Computed values

According to DD-r²SCANH with spin-orbit coupling, orthorhombic CsAgCl2 has an excess of the least direct gap over the band gap by DD-r2SCANH of 0.44 eV.
At the r2SCAN level, hafnon (HfSiO4) shows a density of 6.95 g/cm³, an energy above competing phases of -45 meV/atom and a cohesive energy of 7.18 eV/atom. Experimentally, HfSiO4 (I41/amd) has a density of 7 g/cm³ (tetragonal, 298 K).
At the HSE06 with PBEsol spin-orbit shift level, GaSe, doped with 10^18.1 cm⁻³ Cd, grown at 900 °C with anion share 1 and 10^−2 bar of hydrogen, annealed at 575 °C shows an acceptor level of 0.256 eV.
According to PET-OMAD-S (machine-learned potential), half-Heusler MgAgSb (pressurized to 1.5 GPa) has a shear modulus (Hill average) of 16.46 GPa, a Young's modulus (Hill average) of 45.76 GPa, an elastic constant C11 of 78.36 GPa, an elastic constant C12 of 64.84 GPa, an elastic constant C44 of 29.42 GPa and a Poisson's ratio (Hill average) of 0.390. In the lab, MgAgSb (I-4c2) shows a Young's modulus of 55 GPa (polycrystal, nanostructure, indentation).
At the r²SCAN+rVV10 level, LiSiN (space group Cmcm) shows a density of 2.54 g/cm³, an energy above competing phases of 144 meV/atom, a cohesive energy of 4.61 eV/atom and a states at Fermi level of 0.04 per eV per atom.
According to r²SCAN+rVV10, ThTe5 (space group Cmcm, No. 63) has a width of the hyperbolic range of photon energy of 1.85 eV, a chroma C* of 7, a lightness L* of 78, a redness a* of 3, a yellowness b* of 6 and a least plasma energy over polarisations of 0.24 eV.
At the Tersoff (force field) level, BeO (space group F-43m, No. 216) shows an energy relative to the wurtzite structure of 0.00 meV/atom.
According to r2SCAN, AuTlAs2 (space group C2/m) has a volume of 27.4 Å³ per atom.
At the r²SCAN+U level, FeIn2F4 (space group I4/mmm, No. 139) shows a density of 4.99 g/cm³ and an energy above competing phases of 120 meV/atom.
According to r²SCAN+rVV10, defect chalcopyrite CdAl2Te4 has a change of the mean refractive index with pressure of 27.11 10⁻³ per GPa, a largest stress-optic coefficient of 43.1 per TPa, a largest acousto-optic figure of merit for longitudinal sound of 34.74 10⁻¹⁵ s³/kg and a largest Brillouin figure n⁷p²/ρv of 900 10⁻⁹ m² s/kg.
At the r²SCAN+rVV10 level, CaPtN (space group P42/mmc, No. 131) shows a volume of 16.6 Å³ per atom.
At the HSE06 level, CsSrTaO4 (space group Cmcm, No. 63) shows a calculated band gap of 4.20 eV.
According to r2SCAN, Ba4Pd3P5 (space group R3, No. 146) has a volume of 23.7 Å³ per atom.
According to r2SCAN, TcF4 (space group Fdd2) has a volume of 13.3 Å³ per atom.
According to r²SCAN+rVV10, Y6NiI10 (space group P-1) has a mean electron effective mass of 0.77 electron masses.
At the G₀W₀@r²SCAN (with r²SCAN's spin-orbit coupling added) level, BeAl2Po4 (space group I-4) shows a calculated least direct gap by G0W0 with spin-orbit coupling of 1.17 eV and a calculated excess of the least direct gap over the band gap by G0W0 with spin-orbit coupling of 0.00 eV.
At the PBE level, TiNbN2 (space group P-6m2, No. 187) (fixed TiMoN2 cell) shows a density of states within about 0.2 eV of the Fermi level of 0.607 states/eV per atom and a mean Fermi velocity of 2.489 10⁵ m/s.
At the PET-OMat-S (machine-learned potential) level, ordered In0.5Al0.5P (space group P-4m2, No. 115) (under uniaxial strain of +1.6% in the [110] direction) shows a volume of 23.6 Å³ per atom.
According to SevenNet-0 (machine-learned potential), La6MgInC2 (space group P4/mmm) has a volume of 29.1 Å³ per atom.
According to PBEsol, PbSnO3 (space group R3c) has a formation energy of -1.45 eV per atom.
According to HSE06, TlMgVO4 (space group P31c, No. 159) has a calculated least direct gap of 4.84 eV.
According to PBE, Gd3Ni2 (space group C2/m, No. 12) has a density of 8.43 g/cm³, an energy above competing phases of 3 meV/atom, a cohesive energy of 4.45 eV/atom and a states at Fermi level of 1.01 per eV per atom.
According to r2SCAN, Ni11Bi3As10 (space group R-3m, No. 166) has a density of 8.61 g/cm³, an energy above competing phases of 36 meV/atom, a cohesive energy of 3.84 eV/atom and a states at Fermi level of 0.45 per eV per atom.
According to PBE, CsCr3Se3S2 (space group P21/m) has a formation energy of -0.76 eV per atom.
At the r2SCAN level, the (10-11) surface of Ir4Cd (space group R-3m) (7.1 Å film) shows a surface energy of 2.24 J/m².
At the r²SCAN+rVV10 level, SrSn3Te4 (space group P4/mmm, No. 123) shows a density of 5.96 g/cm³, an energy above competing phases of 28 meV/atom and a cohesive energy of 3.49 eV/atom.
At the Stillinger-Weber (force field) level, Cd2Zn6SeS5Te2 (space group Cmm2, No. 35) shows a shear modulus (Hill average) of 34.52 GPa, a Young's modulus (Hill average) of 90.52 GPa, a highest zone-centre vibration of the computed cell of 435.3 cm⁻¹ and an energy of mixing from CdZn3Se3Te and CdZn3S3Te in the Pmm2 structure of 1.719 meV/atom.
At the r2SCAN level, Hf3N2S (space group R3m) shows a volume of 13.4 Å³ per atom.
At the r2SCAN level, Ba2DyBiO6 (space group Fm-3m, No. 225) shows a density of 7.73 g/cm³ and an energy above competing phases of 7 meV/atom.
At the r2SCAN level, Fe3As (space group I4/mmm, No. 139) shows a density of 7.98 g/cm³, an energy above competing phases of 73 meV/atom, a cohesive energy of 4.20 eV/atom and a states at Fermi level of 0.68 per eV per atom.
According to r2SCAN, Nd14Ti15O39S12 (space group Cmm2) has an electronic permittivity of 5.93, a lowest optical vibration of 30 cm⁻¹, a highest vibration at Γ, with the longitudinal shift of 1035 cm⁻¹, a largest principal refractive index of 2.45 and a largest principal Born charge of Ti of 7.80 e.
According to an independent-particle absorption spectrum (r²SCAN+rVV10, shifted to HSE06's gap), NaSn2Br5 (space group P21/m, No. 11) has a birefringence at 589 nm of 0.116, a refractive index at 589 nm of 2.25 and a calculated height of the onset of absorption above the band gap of 0.09 eV.